Calculated properties

1. tetragonal LuRe₂Si₂ in I4/mmm, no. 139: DFT-r2SCAN theoretical bandgap 0.0 eV
2. tetragonal SrNd₃ON₃ in P4/mmm, no. 123: DFT-HSE06 (remark: 4f levels left out) theoretical bandgap 0.8 eV
3. Li3Sb in Fm-3m, +1.6% biaxial strain in the (001) plane, other dimensions held: HSE06@PBE theoretical bandgap 1.1 eV [experiment: unstrained Li3Sb (β, Fm-3m): band gap 1.25 eV]
4. bcc Mo: PW91 theoretical bandgap 0.0 eV [experiment: band gap 0 eV (a metal, no gap)]
5. monoclinic HfSe₂S in P2₁/m, no. 11: DFT-HSE06 theoretical bandgap 1.1 eV
6. cristobalite-type BPO₄ in I-4, no. 82, +3% biaxial strain in the (100) plane, other dimensions held: GLLB-SC theoretical bandgap 11.5 eV
7. claudetite (As2O3) in P21/c: DFT-HSE06 theoretical bandgap 5.0 eV [experiment: band gap 4.0 eV (monoclinic)]
8. TmIrPtSi2 in P4/nmm: DFT-PBE (remark: 4f levels left out) theoretical bandgap 0.0 eV
9. orthorhombic Mg(SCN)₂ in Pnnm, no. 58: DFT-r2SCAN theoretical bandgap 2.5 eV
10. trigonal GaBP₂ in P3m1, no. 156: PBE0@PBE theoretical bandgap 1.7 eV
11. tetragonal Li₂ZnCdAs₂ in P-4m2, no. 115: DFT-PBEsol theoretical bandgap 0.2 eV
12. CaScBC2 in I4mm, no spin: DFT-r2SCAN theoretical bandgap 0.1 eV